Calculated properties

We ran r2SCAN+rVV10 on Sr2SeS (P4/mmm) and found that its field gradient Vzz (Se) is 0.00 ×10²¹ V/m², its field gradient Vzz (S) is -0.009 ×10²¹ V/m², its field gradient's asymmetry (S) is 0.00, its quadrupole coupling size (S) is 0.015 MHz and its highest NQR line (S) is 0.007 MHz. We ran r2SCAN with HSE06 band edges on hydrogen in an interstitial position (Hᵢ) in rubidium tungstate (Rb₂WO₄) (C2/m) and found that its transition level above valence band (+1/-1) is 4.19 eV and its transition level below conduction band (+1/-1) is 1.98 eV. We ran DFT-r2SCAN on Ga₇PtSr₂ (P4̄m2) and found that its states at the Fermi level is 0.33 per eV per atom. When AgPd₅Sb (P4/mmm) is calculated with DFT-r2SCAN (remark: metallic, and in good metals electrons carry most of the heat), the bulk over shear modulus is 3.57, the longitudinal sound speed is 4.34 km/s, the transverse sound speed is 1.96 km/s, the mean sound speed is 2.21 km/s, the Debye temperature is 256 K and the minimum lattice thermal conductivity is 0.69 W/(m K). When Ba₁₂InSr₃ (P4/mmm) is calculated with DFT-r2SCAN, the states at the Fermi level per eV per atom of its element (Ba 5d) is 0.51, the states at the Fermi level per eV per atom of its element (Sr 4d) is 0.28, the states at the Fermi level per eV per atom of its element (In 5s) is 0.015 and the states at the Fermi level per eV per atom of its element (In 5p) is 0.64. When IrRh₂Ti₃ (P4/mmm) is calculated with DFT-r2SCAN, the log moment slope with log volume is 3.42 and the hydrostatic bulk modulus is 210 GPa. When cadmium on the zinc site (CdZn) in ordered Cd₀.₅Zn₀.₅Te (I4̄2d) (defect formation energy minimized over growth conditions) is calculated with r2SCAN+rVV10 with HSE06 band edges, the formation energy with Fermi level in mid gap is 0.07 eV. We ran DFT-r2SCAN on Sr3Co2Sn7 (Cmmm) (remark: metallic, and in good metals electrons carry most of the heat) and found that its bulk over shear modulus is 2.04, its longitudinal sound speed is 3.74 km/s, its transverse sound speed is 2.04 km/s, its mean sound speed is 2.27 km/s, its Debye temperature is 229 K and its minimum lattice thermal conductivity is 0.50 W/(m K). When CoNiPt₄ (P4/mmm) is calculated with DFT-r2SCAN, the states at the Fermi level is 0.80 per eV per atom. We ran DFT-r2SCAN on Ni12ZnSi3 (P4/mmm) and found that its magnetisation is 0.17 T and its spin polarisation at Fermi level is -67 %. We ran r2SCAN+rVV10 shifted to the HSE06 gap on C₄H₅N₃O₄S (P2₁/c) and found that its refractive index at long wavelengths is 1.75, its electronic permittivity is 3.05, its refractive index at 589 nm is 1.78, its birefringence at long wavelengths is 0.346, its birefringence at 589 nm is 0.369 and its Abbe number is 33. We ran rVV10 on beta-V2O5 (P21/m) and found that its volume is 11.6 Å³/atom. When V2O5 (Pmmn) is measured, the volume is 12.91 Å³/atom (diffraction). When BiCu₃S₄ (I4̄2m) is calculated with DFT-r2SCAN, the vibrational free energy (50 K) is 32 meV/atom, the vibrational free energy (100 K) is 27 meV/atom, the vibrational free energy (200 K) is 7 meV/atom, the vibrational free energy (298 K) is -24 meV/atom, the vibrational free energy (600 K) is -161 meV/atom and the vibrational free energy (1000 K) is -402 meV/atom. We ran r2SCAN+SOC on La2ZrO2 (I4/mmm) and found that its volume is 25.9 Å³/atom. When Se₃Zr₂ (Cc) is calculated with DFT-r2SCAN (remark: metallic, and in good metals electrons carry most of the heat), the bulk over shear modulus is 1.59, the longitudinal sound speed is 4.62 km/s, the transverse sound speed is 2.70 km/s, the mean sound speed is 2.99 km/s, the Debye temperature is 312 K and the minimum lattice thermal conductivity is 0.68 W/(m K). We ran r2SCAN + SOC on AgCuCdSiSe4 (I-4) (remark: The undoped crystal's own electrons and holes change the coefficient by 10 μV/K or more up to 10¹⁸ per cm³ at 600 K and up to 10¹⁹ at 900 K, and the second set's often at heavier doping and lower temperature too. Those values, of which some even have their sign reversed, hang on the gap, and on giving electrons and holes the same relaxation time. r2SCAN usually makes a gap too narrow. HSE06 gives these bands a gap of 1.32 eV) and found that its undoped conductivity over relaxation time (a, 600 K) is 0.011 ×10¹⁸ per Ω m s, its undoped conductivity over relaxation time (a, 900 K) is 0.18 ×10¹⁸ per Ω m s, its undoped conductivity over relaxation time (c, 600 K) is 0.0098 ×10¹⁸ per Ω m s and its undoped conductivity over relaxation time (c, 900 K) is 0.15 ×10¹⁸ per Ω m s.